DFT results

r2SCAN+rVV10 predicts that rhombohedral gallium telluride Ga7Te10 in R32, no. 155 has an E_above_hull of 0.0 meV atom⁻¹, a cohesive energy (E_coh) of 3.11 eV/atom, a theoretical density of 5.48 g/cm^3 and a formation energy per atom including spin-orbit coupling of -0.380 eV/atom. As measured, it has a formation enthalpy of -958 kJ/mol (relying on a tabulated enthalpy of Ga₂Te₃, at 298 K, by the electromotive force method).
r2SCAN meta-GGA gives tin-119 Mössbauer spectra of monoclinic Ba-Rh-Sn compound Ba2Rh2Sn3 in C2/m, no. 12 a mean isomer shift δ with respect to CaSnO3 or SnO2 of 1.88 mm/s.
r2SCAN+rVV10 predicts that amorphous Hf0.59Nb0.29Y0.12O2.085 (remark: a learned potential made the glass) has a harmonic lattice specific heat CV at 500 K of 0.389 J/(g K) and a harmonic lattice specific heat CV at 600 K of 0.402 J/(g K).
DFT (PBEsol) predicts that rhombohedral AlB3As4 in R3m, no. 160 (external pressure of 4 GPa) has a volume of 15 Å³ per atom.
r2SCAN meta-GGA gives hexagonal Sr-Ir-In compound SrIr2In9 in P6/mmm, no. 191 a maximum ρλ over the transport axes of 48.0 ×10⁻¹⁶ Ω m².
PET-OMAD-S (machine-learned potential) gives tetragonal ordered Sn0.125Ge0.25Si0.625 in P-42m, no. 111 a volume of 22 Å³ per atom.
r2SCAN meta-GGA gives rhombohedral Ca-Mg compound Ca2Mg17 in R-3m, no. 166 a mean Bader basin volume V_Bader of Ca of 18.4 Å³ and a mean Bader basin volume V_Bader of Mg of 18.7 Å³.
r2SCAN+rVV10 gives amorphous Zr0.62Ta0.24Hf0.14O2.12 (remark: a learned potential made the glass) a Cahill-Pohl lower limit to the thermal conductivity at room temperature of 0.94 W m⁻¹ K⁻¹, a high-T Cahill-Watson-Pohl minimum thermal conductivity of 1.1 W m⁻¹ K⁻¹, a longitudinal elastic wave speed of 5.08 km/s and a S-wave velocity of 2.61 km/s.
r2SCAN meta-GGA gives orthorhombic lithium strontium arsenide LiSrAs in Pnma, no. 62 (for T = 300 K) a phonon thermal conductivity in the a direction inside one 100 nm grain of 1.8 W m⁻¹ K⁻¹, a κL along b in a single 100 nm grain of 2.7 W m⁻¹ K⁻¹ and a grain-interior phonon thermal conductivity parallel to c at 100 nm grain size of 1.5 W m⁻¹ K⁻¹.
r2SCAN with HSE06 band edges predicts that a Sn_Bi center in monoclinic strontium bismuth oxide Sr2Bi2O5 in P21/m, no. 11 (atomic position 2e: 0.62, 0.25, 0.04) has an emission bandwidth at room temperature for hole capture by a center of charge -1 of 0.46 eV.
r2SCAN meta-GGA gives orthorhombic RaSiN2 in Cmce, no. 64 an a-axis hole mass mh,a of 0.66 m₀, a hole effective mass along [001] of 3.1 m₀ and a hole mass along the b-axis of 15 m₀.
r2SCAN meta-GGA gives rhombohedral lanthanum copper selenide LaCu3Se3 in R-3, no. 148 an elastic constant C15 of -5.7 GPa.